crystal  space group  system  functional  result  lab value
PuHfH₄  P4/mmm  -  DFT (r2SCAN)  ΔE_f -0.6 eV atom⁻¹  -
chalcopyrite zinc tin arsenide  -  -  vdW-DF3-opt2  V/N 26 Å3/atom  volume = 25.04 Å³/atom (diffraction)
AcRhSiN  P4/nmm  -  DFT (r2SCAN)  wavelength of the dip in R(λ) 650 nm; reflectance at the dip 23 %  -
Ba₃Si₂B₆O₁₆  P1̄  temperature: 600 K  DFT (r2SCAN)  phonon frequency below which 50% of the heat is carried 66 cm⁻¹; phonon frequency below which 90% of the heat is carried 475 cm⁻¹  -
C₁₇H₁₁N₃O₃  P2₁  -  r2SCAN+rVV10  electron effective mass 11.00 m₀  -
AuSn₂Sb  R3m  -  hybrid DFT (HSE06)  calculated fundamental gap including spin–orbit effects 0.00 eV  -
Ho₃NbO₇  P1̄  -  DFT (r2SCAN)  ΔE_f -3.7 eV atom⁻¹  -
WCr3B2  Fmm2  -  DFT (r2SCAN)  ω_p 3.52 eV; root-mean-square Fermi velocity 2.63 ×10⁵ m/s; λ × ρ_0 11.5 ×10⁻¹⁶ Ω m²; lowest plasma frequency ω_p 3.02 eV; maximum plasma energy ħω_p 4.34 eV; resistivity × MFP along the best axis 7.61 ×10⁻¹⁶ Ω m²  -
europium hydride chloride (EuHCl)  P4/nmm  -  DFT (r2SCAN)  V/N 18 Å3/atom  -
Ba₂ZnSn  Fm3̄m  -  PBEsol+D3(BJ)  ΔE_f -0.5 eV atom⁻¹  -
cadmoselite (cadmium selenide)  -  biaxial ε_∥ = -0.8%, (112̄0) plane  DFT-PBEsol  lowest Γ-point phonon frequency excluding acoustic modes (imaginary reported as negative) 28.73 cm⁻¹; average lattice thermal conductivity at 300 K 7.104 W/m-K; in-plane (⊥ c) lattice thermal conductivity at 300 K 6.890 W/m-K; lattice thermal conductivity parallel to c (300 K) 7.531 W/m-K; Tr(κ_L)/3 at 300 K with zero isotopic mass variance 7.297 W/m-K  unstrained CdSe (hexagonal, point group 6mm, P63mc): thermal conductivity = 6.2 W/(m K) (single crystal, in the basal plane, 293 K), thermal conductivity = 6.9 W/(m K) (single crystal, along c, 293 K); unstrained CdSe (wurtzite, P63mc): thermal conductivity = 0.09 W/(cm K) (300 K)
MgCdSe2  P-4m2  (001) surface, ending in half a plane of Cd over Se  r2SCAN+rVV10  displacement of surface cadmium atoms away from the middle of the slab -1.32 Å  -